compound & symmetry & system & theory & V/N [Å³/atom] & measured \\
\hline
Ga$_3$Pt$_4$Y$_2$ & Cmce & - & r2SCAN meta-GGA & 17.8 & - \\
AuCsS$_2$ & P4/mbm & - & PBEsol+D3(BJ) & 26.7 & - \\
Tl-2212 (Tl-2212) & - & - & r2SCAN+D3 & 14.6 & volume 14.52 Å³/atom (diffraction) \\
Zn$_3$BeS$_3$Te & P3m1 & - & BEEF-vdW & 21.2 & - \\
D019 trititanium aluminide & - & - & HSE06 hybrid DFT & 16.4 & volume 16.72 Å³/atom (300 K, diffraction) \\
ZrScN & P-6m2 & - & r2SCAN meta-GGA & 15.9 & - \\
Al$_8$Mn$_4$Y & I4/mmm & - & r2SCAN meta-GGA & 15.5 & - \\
Co$_2$Fe$_{13}$ & C2/m & - & r2SCAN meta-GGA & 11.6 & - \\
In$_3$GaN$_2$Sb$_2$ & Pm & - & rev-vdW-DF2 & 21.5 & - \\
RuSc$_2$Si$_2$ & C2/m & - & r2SCAN meta-GGA & 17.1 & - \\
PdRb$_2$OSe & Imm2 & - & GGA-PBEsol & 23.4 & - \\
NaBiW2Se8 & C2/m & - & HSE06 hybrid DFT & 26.8 & - \\
Sr3SiO & Pnma & +1.2% biaxial strain in the (001) plane & GGA-PBEsol & 25.3 & unstrained Sr3SiO (Pnma): volume 25.54 Å³/atom (diffraction) \\
kagome Fe3Sn2 & R-3m & - & GGA-PBEsol & 15.4 & - \\
InNi$_6$Te$_2$ & I4mm & - & DFT-LDA & 14.3 & - \\
CoLaN$_3$ & P4bm & - & r2SCAN meta-GGA & 11.8 & - \\
TiSi$_2$N$_4$ & Pnma & - & r2SCAN meta-GGA & 11.6 & - \\
Pd$_4$Zr$_3$As$_4$ & Pm & - & r2SCAN meta-GGA & 18.2 & - \\
Sn3SiO8 & P3m1 & - & HSE06 hybrid DFT & 25.0 & - \\
Mo$_2$Sc$_2$Ge$_2$C & C2/m & - & r2SCAN meta-GGA & 16.5 & - \\
BiPtBa & Imma & - & r2SCAN+rVV10 & 31.1 & - \\
Ga$_2$InP$_2$As & I-4m2 & - & GFN1-xTB (tight binding) & 23.7 & - \\
Nb$_2$ZrO$_6$ & P4$_2$/mnm & - & r2SCAN meta-GGA & 12.2 & - \\
Al$_3$Cu$_3$NbTa & P4mm & under biaxial strain of -1.5% in the (001) plane & GGA-PBEsol & 14.3 & - \\
Pd6Sb2Se & P-62m & - & r2SCAN meta-GGA & 17.0 & - \\
Pt$_4$Sr$_2$LiSi$_3$ & P-4m2 & - & r2SCAN meta-GGA & 18.3 & - \\
Ga$_3$Ru$_2$Ti$_3$ & P-62m & - & GGA-PBEsol & 15.3 & - \\
MoTi$_2$Zr$_2$C$_4$ & Cm & - & r2SCAN meta-GGA & 12.6 & - \\
HfSc$_2$MgO$_6$ & R3 & - & MACE-MPA-0 (machine-learned potential) & 11.9 & - \\
zinc-blende CdS & F-43m & +2% biaxial strain in the (111) plane & Stillinger-Weber (force field) & 25.6 & unstrained CdS (F-43m): volume 24.81 Å³/atom (diffraction) \\
Al$_9$NiRu$_2$Ti$_4$ & P4mm & uniaxial strain ∥ [001]: +1% & r2SCAN meta-GGA & 14.8 & - \\
Ir$_4$RuMn & Pmmm & - & r2SCAN meta-GGA & 13.9 & - \\